First-principles data

Ba1 O8 Si2 Sr2 Zn1 [P-3m1] by HSE06 => volume 13 Å³/atom
Ti5MnRu4 [P4/mmm] by r²SCAN => plasma energy 4.08 eV, root-mean-square Fermi velocity 5.28 ×10⁵ m/s, product of electrical resistivity ρ and carrier mean free path λ 17.2 ×10⁻¹⁶ Ω m², minimum plasma energy ħω_p 3.32 eV, largest intraband plasma frequency 4.41 eV, resistivity × MFP along the best axis 14.6 ×10⁻¹⁶ Ω m²
Ni2 Pt1 Y3 [P4/mmm] by r²SCAN => lattice parameter along the a axis 3.403 Å, c lattice constant 10.28 Å, crystal density 8.077 g/cm³, mean nearest-neighbor separation 2.946 Å
Sc3VO7 [C2221] by r2SCAN + SOC => intrinsic carrier concentration n<sub>i</sub> at T = 900 K 6.4e+15 cm^-3
Mg2 Pd9 Ti1 [P4/mmm] by r²SCAN => unscreened Drude plasma energy 4.35 eV, lowest unscreened intraband plasma energy over electric-field directions 3.37 eV, energy of the lowest plasmon mode 8.11 eV, localized surface plasmon resonance quality factor −ε<sub>1</sub>/ε<sub>2</sub> at 633 nm 0.31, solar absorptance α<sub>s</sub> (opaque) 36 %, luminous transmittance T<sub>lum</sub> for a 10 nm thin film 18 %
LuNbO4 [Pban] by HSE06 => calculated VBM–CBM gap 5.3 eV
CaFe2Si2 [I4/mmm] by r²SCAN => magnetization M 0.0 Bohr magnetons per atom
Bi1 O4 Y1 [P2/c] by LDA => hole effective mass m<sub>h</sub>* harmonically averaged over directions 2.319 m_0
D022 VPt<sub>3</sub> [I4/mmm] by r²SCAN => magnetization M 0.0 Bohr magnetons per atom [experiment: saturation moment per atom = 0.025 μB (4.2 K, high-field magnetization to 150 kOe)]
Au3 Fr1 Rb2 [P4/mmm] by r²SCAN => VB1–VB2 splitting 1.00 eV
Ag12 Bi1 P1 Sn2 [I4/mmm] by r²SCAN => volume 19 Å³/atom
cubic potassium hexachlorotellurate by r2SCAN+rVV10 => enthalpy of formation -1.5 eV atom⁻¹
F5 Pd1 [C2/c] by r2SCAN+rVV10 shifted to the HSE06 gap => n(0) 2.60, ε<sub>inf</sub> 6.77, real part of the complex refractive index at 589 nm 2.12, long-wavelength birefringence 0.268, 589 nm birefringence 1.716, direct-transition absorption onset at α = 1 × 10⁴ cm⁻¹ 1.45 eV
Br4 Na1 Tl1 [Cmcm] by r2SCAN+rVV10 => convex hull distance ΔE<sub>hull</sub> 25 meV per atom, energy of cohesion 2.53 eV atom⁻¹, crystal density 4.64 g/cm³, formation energy E<sub>f</sub> calculated with spin–orbit coupling (SOC) -0.952 eV atom⁻¹
Ca1 Mg1 Sn1 [P2<sub>1</sub>/m] by r²SCAN => conduction-band effective mass 0.22 m_0
Au1 Cs1 S1 [Cmcm] by r2SCAN+rVV10 => ratio of bulk to shear moduli (K/G) 2.36, compressional wave velocity 2.21 km s⁻¹, transverse speed of sound 1.15 km s⁻¹, Debye velocity 1.29 km s⁻¹, T<sub>Debye</sub> 120 K, glass limit of κ<sub>lat</sub> 0.25 W m-1 K-1